r2SCAN+rVV10 predicts that rhombohedral CsAcS2 (R-3m) has an enthalpy of formation of -2.19 eV per atom.

r2SCAN+D3(BJ) predicts that rhombohedral Co3RhO8 (R-3m) (remark: doubtful) has a calculated density of 5.521 g/cc, a mean nearest-neighbour distance of 1.874 Å, an a of 5.700 Å, a lattice constant c of 13.07 Å, a mean separation ⟨d⟩ between cobalt and its 6 closest neighbors of 1.868 Å and a mean separation ⟨d⟩ between rhodium and its 6 closest neighbors of 1.950 Å.

r2SCAN meta-GGA gives Ca2GeN (Cmcm) a 3d-projected local density of states at the Fermi level per eV per calcium atom of 0.065, a 4s-projected local density of states at the Fermi level per eV per germanium atom of 0.046, a 4p-projected local density of states at the Fermi level per eV per germanium atom of 0.49 and a 2p-projected local density of states at the Fermi level per eV per nitrogen atom of 0.17.

sX-LDA predicts that tetragonal K2YScTe8 (P422) has a calculated band-gap energy of 0.21 eV.

r2SCAN + SOC predicts that tetragonal YAgS2 (I41md) has a valence-band spin splitting of 0.00 meV and a conduction-band spin splitting Δc of 0.00 meV.

r2SCAN meta-GGA gives orthorhombic Na3Ca2BiO6 (Fddd) an electron density-of-states effective mass of 0.53 m₀, an electron effective density of states (Nc) at 300 K of 9.6e+18 per cm³, an energy of the next conduction band above the lowest one of 0.71 eV, an effective mass (holes) of 4.6 m₀, a mdh* of 8.3 m₀ and a 300 K effective density of valence-band states NV of 6e+20 per cm³.

r2SCAN+rVV10 gives MnSb2Te4 (C2/m) a 3d orbital population per Mn atom (occupied states) of 5.4, an occupied Mn 3d band center relative to the valence band maximum of -3.41 eV, a 5s orbital population per Sb atom (occupied states) of 1.9, an occupied Sb 5s band center relative to the valence band maximum of -9.06 eV, a 5p orbital population per Sb atom (occupied states) of 2.7 and a 5s orbital population per Te atom (occupied states) of 1.9.

r2SCAN+rVV10 predicts that the (100) surface of In7AlP8 (F-43m) has a surface energy σ of 1.11 J/m^2.

r2SCAN+D4 gives NbS2Cl2 (C2/m) a mean atomic volume of 22.0 Å^3/atom. As measured, it has a volume of 21.90 Å³/atom (diffraction).

r2SCAN with HSE06 band edges gives the crystalline MoW/a-Al2O3 interface, interfacial oxygen 4.5 nm⁻² (remark: a learned potential made the glass; doubtful) a hole injection barrier of 3.763 eV.

r2SCAN meta-GGA predicts that hexagonal Y2VB6 (P6/mmm) has an unscreened Drude ħω_p of 3.22 eV, a lowest of the three principal unscreened plasma energies of 2.99 eV, an energy of the lowest plasmon mode of 19.25 eV, an absorptance averaged over the solar spectrum in the opaque limit of 54 %, a daylight transmittance of a 10 nm film of 31 % and a hyperbolic window width of 0.00 eV.

SevenNet-0 (machine-learned potential) predicts that tetragonal Ti2MoNi (P4/mmm) has a compression modulus of 187 GPa.

r2SCAN meta-GGA predicts that monoclinic Ta2Rh3Pt4 (C2/m) has a density of states at the Fermi level with spin-orbit coupling of 0.98 per eV per atom and an E_coh (SOC) of 6.31 eV per atom.

r2SCAN meta-GGA predicts that hexagonal Fe6Sn2Si (P-62m) has a compression modulus of 117 GPa.

r2SCAN on a learned potential's paths gives Zn vacancy hopping in cubic Zr3Zn3C (Fd-3m) (path: the easiest) a migration energy barrier of 0.85 eV.

HSE06 hybrid DFT gives the (110) surface of Mg2NF (I41/amd) (4.4 Å film) an E_vac − E_CBM of 3.73 eV.

r2SCAN with HSE06 band edges gives a La atom occupying a Ca lattice site (La_{Ca}) in tetragonal calcium chromate (CaCrO4) (I41/amd) (remark: further charges may be stable; Its formation energy is below zero at every Fermi level, so either the crystal takes up this defect in bulk, or a competing phase that would limit it isn't listed) a zero-phonon energy for hole capture at a centre of charge 0 of 2.63 eV, an E_rel (h⁺ capture at q = 0) of 0.77 eV, a mean phonon energy of the q → q + 1 hole-capture transition with q = 0 of 84 meV, a lower-bound estimate of the Huang–Rhys parameter S for hole trapping in charge state 0 of 9.1, a classical hole capture barrier (q = 0) of 1.12 eV and an emission peak energy for radiative hole capture in charge state 0 of 1.86 eV.

r2SCAN+U gives trigonal SrMgVF6 (P-31c) (600 K) a frequency below which phonons contribute 50% of κL of 56 1/cm and a frequency below which phonons contribute 90% of κL of 146 1/cm.

DFT (PBEsol) predicts that tetragonal CaCu2SiS4 (I-42m) (+1.6% uniaxial deformation along [100]) has an elastic strain energy of 0.657 meV/atom and a uniaxial stress σ (positive in tension) of 0.701 GPa.

HSE06 hybrid DFT predicts that LiSrAl3N4 (P-1) has an ε_inf of 4.48, a refractive index of 2.12, a birefringence Δn of 0.052, a sub-gap reflectivity R of 0.128 and an electronic polarisability of 13.2 Å³ per formula unit.

r2SCAN with HSE06 band edges predicts that a N atom occupying a S lattice site (N_{S}) in monoclinic Zn2TeS (Cm) (2a (0.18, 0, 0.05), allowed μi giving the lowest defect ΔHf) has a formation energy E_f of the defect with charge 0 for a Fermi level at the top of the valence band of 2.24 eV and a formation energy E_f of the defect with charge -1 for a Fermi level at the top of the valence band of 2.29 eV.

r2SCAN+D3(BJ) gives trigonal H2Hg2O3 (P-3m1) (fixed H2Cd2O3 cell) a N(E) within ~0.2 eV of EF of 0.204 states/eV per atom.

r2SCAN+rVV10 gives monoclinic CoPdTe4 (C2/m) a density of states at the Fermi level with spin-orbit coupling of 0.30 per eV per atom.

revTPSS predicts that PbTe (P63/mmc) (-2.4% biaxial strain in the (11-20) plane) has an elastic strain energy of 6.497 meV/atom and an average in-plane stress (tensile positive) of -1.030 GPa.

r2SCAN+rVV10 predicts that FeNb2Se6 (C2/m) has a monolayer thickness between outermost atomic centers of 3.87 Å, a basal spacing of the crystal of 6.31 Å and a minimum interatomic separation between neighbouring layers of 3.53 Å.

r2SCAN meta-GGA gives trigonal Na2Tl7 (P-31m) a density of electronic states at εF of 0.37 per eV per atom.

r2SCAN + SOC predicts that triclinic C11H18O4 (P-1) has a valence-band spin splitting of 0.00 meV, an α (VB spin splitting) of 0.00 eV Å, a conduction-band spin splitting Δc of 0.00 meV and a conduction band spin splitting parameter αc of 0.00 eV Å.

r2SCAN meta-GGA gives orthorhombic Zr3TiSn2 (Ibam) a largest on-site spin moment (sphere-integrated) of 1.01 μ_B.

r2SCAN + SOC predicts that trigonal sodium hexachloromolybdate(III) (Na3MoCl6) (P-31c) has an orbital contribution to the Mo magnetic moment with spins oriented along the c axis of -0.055 μ_B and an orbital moment μL of Mo with magnetisation parallel to [1 −1 0] of -0.055 μ_B.

r2SCAN meta-GGA predicts that Sr2Pd4Zn3Ga (P-4m2) has a 4d-projected local density of states at the Fermi level per eV per strontium atom of 0.47, a 4d-projected local density of states at the Fermi level per eV per palladium atom of 0.17, a 3d-projected local density of states at the Fermi level per eV per zinc atom of 0.007, a 4s-projected local density of states at the Fermi level per eV per gallium atom of 0.061 and a 4p-projected local density of states at the Fermi level per eV per gallium atom of 0.82.

r2SCAN meta-GGA gives orthorhombic Hf6RhZn5 (Immm) a Re εr at 633 nm wavelength of 1.9 and an ε2 at 633 nm of 22.

r2SCAN meta-GGA predicts that monoclinic Sc6GeAs2Se3 (C2/m) has a minimum Sc–Ge interatomic distance of 2.66 Å, a minimum Sc–As interatomic distance of 2.69 Å and a minimum Sc–Se interatomic distance of 2.79 Å.